Iridium's electron affinity is 151 kJ/mol.

For platinum, the electron affinity is 205 kJ/mol.

Tables give the electron affinity of gold as 223 kJ/mol.

Mercury has no positive electron affinity: its atomic anion is unbound.